composition, source, unit cell volume [Å³]
"MoSi2 (MoSi2 type, I4/mmm, 6 atoms per cell)", measured, 80.59
"Na3In2Au (Fd-3m, 96 atoms per cell, 293 K, diffraction)", measured, 2479
"UBe13 (Fm-3c, 112 atoms per cell, diffraction)", measured, 1079
"ThSi2 (ThSi2 type, I41/amd, Z = 4, high-temperature form)", measured, 245.8